Calculated properties

tetragonal intermetallic V₈Ru (I4/mmm) | DFT (r2SCAN) | shear modulus: 45 GPa | Young's modulus: 127 GPa
Ba2Zn2P2O (C2/m), holes | HSE06+SOC | Seebeck coefficient at 600 K (doping 1e+18 per cm³): 680 μV/K | Seebeck coefficient at 600 K (doping 1e+19 per cm³): 483 μV/K | Seebeck coefficient at 600 K (doping 1e+20 per cm³): 294 μV/K | Seebeck coefficient at 600 K (doping 1e+21 per cm³): 119 μV/K
rhombohedral intermetallic Ti₂Al₃Co₃ (R3̄m) | DFT (r2SCAN) | volume: 13.1 Å³ per atom
GdPdBi (F-43m) | PBE0 | lattice constant a: 6.722 Å [expt.: a = 6.68 Å (single crystal, XRD on crystal facets)]
NiSnBiSb (Pm) | DFT (LDA) (remark: doubtful: it includes the strain energy of another functional's geometry) | energy of formation: 0.35 eV per atom
GaN(0001) with a Zr₅Si₃ overlayer | r2SCAN with HSE06 band edges (remark: this method failed its lab check) | electron barrier: 0.21 eV | hole barrier: 2.95 eV
tetragonal Ga₂Ir₂NiFeTi₂ (P4̄m2) | r2SCAN+SOC | magnetic anisotropy constant: 1.47 MJ/m³
KNdGeS4 (P21) | r2SCAN+rVV10 | shear modulus: 16.0 GPa | Young's modulus: 40.1 GPa | Poisson ratio: 0.25 | density: 3.54 g/cm³ | hydrostatic bulk modulus: 26.0 GPa | universal anisotropy index: 0.82